Simulation summary

With rVV10, we obtain for C5H5Cl3Ti (space group P2_1/m) (P = 1.5 GPa) a calculated Eg^dir of 2.342 eV.
Calculations on alpha-cristobalite-like carbon dioxide (space group P4_12_12) with WC yield a calculated band gap of 6.59 eV.
With PBEsol+DMFT, we obtain for the (11-20) BaMnPtO6 surface (space group P312) (7.7 Å slab) a largest persistent d-electron local moment in the paramagnet of 2.874 μ_B and a largest instantaneous d-shell magnetic moment of 3.098 μ_B.
With TM, we obtain for indium antimonide (space group I4/m) (in the unit cell of InBi) (remark: doubtful) a near-Fermi-level density of states (DOS, window half-width ≈ 0.2 eV) of 0.502 states/eV per atom.
With r²SCAN, we obtain for Ca2Pd3AuIn2 (space group P3m1) an ε2^inter(3 eV) of 6.5 and an ε2^inter(5 eV) of 4.8.
Calculations on M'-lutetium tantalate (space group P2/c) ((100) biaxial strain, ε = +2%) with r²SCAN yield a lattice parameter a of 5.009 Å, a unit-cell parameter b of 5.531 Å, a unit-cell parameter c of 5.356 Å, a calculated density of 9.449 g cm⁻³, a mean nearest-neighbour distance of 1.979 Å and a smallest first-neighbour distance of lutetium of 2.245 Å. Experiment gives LuTaO4 (M'-type fergusonite, P2/a, P2/c) a = 5.237, b = 5.424, c = 5.058 Å (ceramic, P2/a setting, powder XRD, on the paper's own axes). Experiment gives unstrained LuTaO4 (phase not stated) a density of 9.75 g/cm³.
With HSE, we obtain for Li2AgIrF8 (space group Cmmm) a largest absolute integrated magnetization in any Ag atomic sphere of 0.57 μ_B, a largest absolute integrated magnetization in any Ir atomic sphere of 0.55 μ_B and a largest absolute integrated magnetization in any F atomic sphere of 0.11 μ_B.
Calculations on Ba2Zn2ClF7 (space group P2_1/m) with r²SCAN yield a bulk modulus B0 of 65 GPa.
Calculations on Ti2PdZn3 (space group Fmmm) with r²SCAN yield a magnetic moment of 0.00 μB per atom.
With r²SCAN, we obtain for CuIn2PS2 (space group I-4m2) (remark: doubtful) a κL along the c axis at 300 K of 6.247 W/mK.
With r²SCAN, we obtain for TiBeB (space group Imma) an elastic shear modulus of 166 GPa and a Young's modulus of 381 GPa.
Calculations on Zr2CTe (space group P6_3/mmc) with r²SCAN yield a calculated band gap in the presence of spin-orbit coupling of 0.00 eV.
With GGA-PBEsol, we obtain for NiAgCu3 (space group R3m) a minimum optical phonon frequency ω_min at the Γ point (imaginary modes negative) of 61.26 1/cm.
With r²SCAN, we obtain for ScAgSb2 (space group P4/nmm) a calculated band gap of 0.00 eV.
With r²SCAN, we obtain for V3W3Si2 (space group R32) an optical reflectivity R at 450 nm of 57 %, an optical reflectivity R at 550 nm of 59 %, an optical reflectivity R at 633 nm of 59 % and an optical reflectivity R at 650 nm of 59 %.
Calculations on Rh2Zn6Ga (space group C2/m) with r²SCAN yield a L* (CIELAB colour) of 77, a CIE a* of -1, a b* coordinate in CIELAB colour space of 1 and a C* of 1.
With GGA-PBEsol, we obtain for TiWP (space group Pmmn) a calculated density of 9.964 g cm⁻³, a mean nearest-neighbour distance of 2.460 Å, a lattice parameter a of 3.252 Å, a unit-cell parameter b of 4.040 Å, a unit-cell parameter c of 6.664 Å and an average W-site bond length (8 nearest neighbors) of 2.609 Å.
Calculations on the (010) aluminum selenide surface (space group Cc) (terminated by Al over AlSe3, from the bulk band edges) with r²SCAN yield an E_vac − E_VBM of 5.92 eV.
Calculations on CaNi3P2 (space group C2/m) with r²SCAN yield a g(EF) of 0.52 per eV per atom.
With TM, we obtain for MgLaRh4 (space group F-43m) an atomic volume of 17.4 Å3/atom.
Calculations on fluorine (space group Cmce) (P = 4 GPa) with HSE06+D3 yield a calculated band gap of 6.28 eV.
Calculations on Li2Sr6Cr2ON8 (space group P-1) with GW (G0W0@r2SCAN) yield a calculated smallest direct band-gap energy Eg,dir of 3.16 eV, a spectral weight of the quasiparticle peak at the VBM of 0.74, a calculated band gap in the presence of spin-orbit coupling of 3.13 eV and a calculated direct band gap with SOC of 3.16 eV.
Calculations on the (110) BaSrAlTaO6 surface (space group F-43m) with r²SCAN (remark: may be polar) yield a specific surface energy of 3.61 J m⁻².
Calculations on Mo on the Si site in pyrite-type SiN2 (1 in every 16 substituted) with DFT-LDA yield a calculated widest gap in the density of states around EF of 3.021 eV and a calculated E_gap (HOMO-LUMO) of 0.155 eV.